Calculated properties

Compound, Space group, Case, Theory, Remark, Result, experiment
CaPb2F6, No. 71, -, GGA-PBEsol, -, optical dielectric constant 3.08; frequency of the softest optical mode at the Brillouin-zone center 58 cm-1; max. Gamma-point phonon frequency (incl. LO/TO splitting) 385 cm-1, -
palladium(II) fluoride (PdF2), No. 205, -, r²SCAN, -, bulk modulus B 117 GPa, -
NbAl2, No. 191, -, GGA-PBE, -, average volume per atom 16 Å3/atom, -
Pt2CuIn, No. 123, -, r²SCAN, -, intrinsic resistivity at 300 K 7 micro-ohm cm, -
ErScO3, P63cm, temperature: 300, Boltzmann equation in r2SCAN, -, mean phonon thermal conductivity at 300 K calculated with the r2SCAN functional 10.4 W/(m K); lowest principal lattice thermal conductivity at 300 K from the phonon Boltzmann equation with r2SCAN force constants 9.45 W/(m K); max-to-min anisotropy ratio of the phonon thermal conductivity at 300 K from r²SCAN BTE calculations 1.15; mode-averaged phonon linewidth normalized by frequency at 300 K with the r2SCAN meta-GGA 1.8 %; r2SCAN BTE coherent share of κ_lat at 300 K 7 %, -
α-Ga2O3, R-3c, -, PET-OMAD-S (machine-learned potential), -, bulk modulus B 211 GPa, "bulk modulus 220 GPa (powder, synchrotron X-ray diffraction in a diamond-anvil cell)"
Ag2NiCrF7, No. 74, -, r²SCAN, -, largest local spin magnetic moment μ_spin 2.900 Bohr magnetons, -
KMnH3, No. 194, -, r2SCAN+rVV10, -, density 2.49 g/cc; crystal binding energy relative to isolated atoms 2.48 eV/atom, -
TiZrCN, No. 123, "(110) surface, film thickness 6.7 Å", LDA, doubtful: it includes the strain energy of another functional's geometry, surface energy 1.7 J/m2, -
KZnP, No. 194, -, GGA-PBEsol, -, formation energy -0.4 eV/atom, -
SrAl2O(BO3)2, No. 155, -, r²SCAN, -, net magnetization 0.0 Bohr magnetons per atom, -
LuSc3O6, No. 15, -, GGA-PBE, -, net magnetization 0.0 Bohr magnetons per atom, -
KAg2As, P4/nmm, -, "r2SCAN, of the electrons alone", -, optical refractive index 2.832, -
CsNbBr3, No. 194, "u: 3.7, double counting: following, kelvin: 600", "PBEsol+DMFT at 600 K with U = 3.7 eV, paramagnetic", -, "charge gap of the paramagnetic DMFT solution 0.0 eV; maximum persistent local moment μ_loc (one Cartesian component, paramagnetic DMFT) 2.1 Bohr magnetons; maximum instantaneous local moment along a single axis (DMFT) 2.45 Bohr magnetons", -
RaCaSb, No. 139, -, GGA-PBEsol, -, average volume per atom 38 Å3/atom, -
hexagonal close-packed rhenium, -, at a pressure of 4 GPa, PET-OMAD-S (machine-learned potential), -, average volume per atom 14 Å3/atom, Re (P63/mmc) at ambient pressure: volume 14.71 Å³/atom (diffraction)